DFT results

formula; symmetry; case; functional; remark; result; measured
ZrTiTe4; P2/m; -; PBEsol with the coupling to phonons; -; Sommerfeld coefficient 8.61 mJ/(mol K²); -
Ge2I2Te; R-3m, No. 166; -; r2SCAN+rVV10; -; formation energy from the elements -0.18 eV/atom; -
wurtzite GaN; P63mc; -0.75% biaxial strain in the (0001) plane; DFT (LDA); -; "ΔE vs. the undeformed cell 1.750 meV per atom; ⟨σ∥⟩ (tension positive) -3.381 GPa"; -
ZrIr4AuAl2; P4/mmm; -; DFT (r2SCAN); -; calculated electronic band gap 0.00 eV; -
AgO2Tb; R-3m, No. 166; -; PBEsol, Reuss's bound at 300 K; -; bulk modulus in the Reuss approximation at room temperature calculated with the PBEsol functional 113.5 GPa; -
Co2P2Rb; I4/mmm, No. 139; -; DFT-PBEsol; -; resistivity of a square wire of width 8 nm at room temperature 23.8 μΩ cm; -
VCrBeB2; P42/mnm; no spin; DFT (r2SCAN); -; "crystal density 5.21 g/cm^3; atomization energy per atom 5.30 eV/atom; N(EF) 0.966 per eV per atom"; -
AcFe2KO6; Fm-3m, No. 225; -; r2SCAN+U; -; "modulus of rigidity 98.1 GPa; elastic modulus (E) 246 GPa"; -
AsNiTm; F-43m, No. 216; at the lattice parameters of TmNiSb; DFT (r2SCAN); -; "mean density of states in a window of roughly ±0.2 eV centred on EF 2.924 states/eV per atom; average Fermi velocity 0.462 10⁵ m/s; spin polarization around the Fermi energy -93.55 %; maximum spin magnetic moment on a single atom 1.626 μ_B"; -
CsAu; Pm-3m; -; PBEsol+D3(BJ); -; calculated Eg^dir 0.964 eV; -
Ga-doped Ge (10^20.27 cm⁻³) grown at 720 °C; -; -; VASP (PBEsol with hybrid band edges); -; log₁₀(p/cm⁻³) 20.27; -
Br4I2PtRb2; I4/mmm, No. 139; -; hybrid DFT (HSE06); -; calculated Eg (direct) 1.53 eV; -
T′-neodymium cuprate; -; -; DFT (r2SCAN); 4f moments left out; "largest atomic magnetic moment 0.48 μ_B; μ_0M_s 0.00 T; lowest energy among non-FM spin configurations, referenced to FM -45 meV per magnetic atom"; ordered moment 1.3 μB (for Nd, 0.4 K, neutron diffraction)
PdPt2CdIn2; Cmmm; -; r2SCAN+rVV10; -; "crystal density 11.54 g/cm^3; decomposition energy (negative if stable) 60 meV per atom; atomization energy per atom 4.38 eV/atom; N(EF) 0.34 per eV per atom"; -
CMo2Ta; I4/mmm, No. 139; wavelength: 633, thickness: 10; DFT (r2SCAN); -; "fraction of incident solar radiation absorbed by a flat surface 43 %; T_vis (10 nm film) 22 %; width of the photon-energy interval showing hyperbolic behaviour 0.00 eV"; -
Cu2PdH2; I4/mmm; on the lattice of Li2PdH2; DFT (r2SCAN); -; mean density of states in a window of roughly ±0.2 eV centred on EF 0.207 states/eV per atom; -
FeO6OsPbSr; P1, No. 1; -; DFT (r2SCAN); -; "crystal density 8.61 g/cm^3; atomization energy per atom 5.22 eV/atom"; -
AuNaTe; P6_3/mmc, No. 194; -; DFT (r2SCAN); -; volume 26.6 Å³/atom; volume 25.54 Å³/atom (diffraction)
AgAl; P3m1, No. 156; -; DFT-PBE; -; volume 17.2 Å³/atom; AgAl (R-3m): volume 17.18 Å³/atom (diffraction)
tetragonal zircon bismuth vanadate; -; gap: HSE06; the Bethe-Salpeter equation (on r2SCAN's bands, from HSE06's gap); -; first bright exciton energy (based on the HSE06 gap) 3.28 eV; -
cubic perovskite cesium cadmium fluoride; -; -; DFT (r2SCAN); doubtful; direction-averaged hole mass mh (harmonic mean) 1.084 m_0; -
1T-tin diselenide; P-3m1, No. 164; -; AMSET (r2SCAN's bands fitted to HSE06's, with spin-orbit coupling); -; "Seebeck coefficient calculated with AMSET at room temperature and an electron concentration of 10¹⁹ cm⁻³ -286 μV K⁻¹; Fröhlich scattering rate for electrons in the pristine material at room temperature 44.1 per ps; Fröhlich scattering fraction for electrons in the impurity-free crystal at room temperature 91 %"; -
stannite Cu2MnSnSe4; I-42m; -; hybrid DFT (HSE06); -; "largest atomic magnetic moment 4.42 μ_B; μ_0M_s 0.00 T; lowest energy among non-FM spin configurations, referenced to FM -3 meV per magnetic atom"; -
ordered In0.5Ga0.5Se; P-3m1, No. 164; nanosheet, 2-layer stack; MACE-MPA-0+D3(BJ) (machine-learned potential); -; energy of cleavage 0.31 J m-2; -
BeS3Zn2; P3m1, No. 156; -; DFT-PBEsol; -; "lowest Γ-point phonon frequency excluding acoustic modes (imaginary reported as negative) 66.09 cm⁻¹; average high-frequency dielectric constant 5.811; mean κ_lat (T = 300 K) 23.22 W m⁻¹ K⁻¹; phonon thermal conductivity perpendicular to the c-axis at room temperature 24.41 W m⁻¹ K⁻¹; c-axis lattice thermal conductivity at room temperature 20.84 W m⁻¹ K⁻¹; direction-averaged lattice contribution to the thermal conductivity at room temperature with every element isotopically pure 24.54 W m⁻¹ K⁻¹"; -
Sb2SnTe4; R-3m, No. 166; -; r2SCAN+rVV10; -; volume 32.5 Å³/atom; volume 31.94 Å³/atom (diffraction)
bismuth selenoiodide (BiSeI); P3m1, No. 156; -; PBEsol, on the structure from HSE06+D3, of the electrons alone; -; "PBEsol refractive index 3.440; PBEsol-calculated refractive-index anisotropy Δn 0.664"; -
A-site-ordered perovskite CaCu3Mn4O12; -; -; DFT (r2SCAN); -; "crystal density 5.76 g/cm^3; decomposition energy (negative if stable) -10 meV per atom; atomization energy per atom 4.85 eV/atom"; -
B2Co4Hf3Ni; P4/mbm, No. 127; compare: elements; DFT-PBEsol; -; "V_PBEsol 11.89 Å³/atom; PBEsol formation enthalpy ΔHf at 0 K -0.579 eV/atom; PBEsol max. site moment 0.00 μ_B"; -
MgSeO3; P213; -; DFT-PBE; -; "crystal density 4.03 g/cm^3; decomposition energy (negative if stable) 48 meV per atom; atomization energy per atom 4.25 eV/atom"; -
Zn5Se4S; R3m; -; DFT (r2SCAN); -; calculated electronic band gap 1.89 eV; ZnS0.2Se0.8 (P63mc): band gap 2.84 eV (nanostructure, UV-vis absorption edge)
BaBi2S4; Pnma, No. 62; -; DFT (r2SCAN); -; "optical dielectric constant 8.94; frequency of the softest optical mode at the Brillouin-zone center 20 cm⁻¹; highest phonon frequency at Γ with the non-analytical term correction 296 cm⁻¹; average frequency ω_avg of the polar lattice vibrations 63 cm⁻¹"; -